* huntite-type GdFe<sub>3</sub>(BO<sub>3</sub>)<sub>4</sub>: r²SCANh cell volume per atom 10 Å³/atom [experiment: volume 9.87 Å³/atom (297 K, diffraction)]
* LaScN2 in R-3m: HSE06 cell volume per atom 15 Å³/atom
* SrLaPd<sub>2</sub>Sb<sub>2</sub> in P-3m1, #164: PBEsol+U cell volume per atom 26 Å³/atom
* AgTeO<sub>4</sub> in P2/m, #10: r²SCAN+rVV10 cell volume per atom 13 Å³/atom
* BaGe<sub>2</sub>S<sub>5</sub> in Fd-3m, #227: r²SCAN+rVV10 cell volume per atom 26 Å³/atom [experiment: volume 25.84 Å³/atom (diffraction)]
* CuAlTeSe in I2<sub>1</sub>2<sub>1</sub>2<sub>1</sub>, #24: HSE06 cell volume per atom 25 Å³/atom
* MnO in Cm, #8, at 8 GPa: PBEsol (remark: doubtful: it relaxed to a cell whose proportions differ from the given one's by over 8%) cell volume per atom 11 Å³/atom [experiment: MnO (Fm-3m) at ambient pressure: volume 10.98 Å³/atom (diffraction)]
* CsBrF<sub>6</sub> in R-3m, #166: PBEsol+D3(BJ) cell volume per atom 18 Å³/atom [experiment: CsBrF6 (R-3): volume 17.48 Å³/atom (diffraction)]
* Mn<sub>5</sub>Rh<sub>6</sub>Sn in Immm, #71: r2SCAN cell volume per atom 14 Å³/atom
* antifluorite Na2Se in Fm-3m: RPBE cell volume per atom 28 Å³/atom [experiment: volume 26.31 Å³/atom (diffraction)]
* CaIn<sub>2</sub>SiO<sub>6</sub> in Cc, #9: PBEsol cell volume per atom 13 Å³/atom
* ZrNbV2Ge2 in P4mm: PET-OMat-S (machine-learned potential) cell volume per atom 16 Å³/atom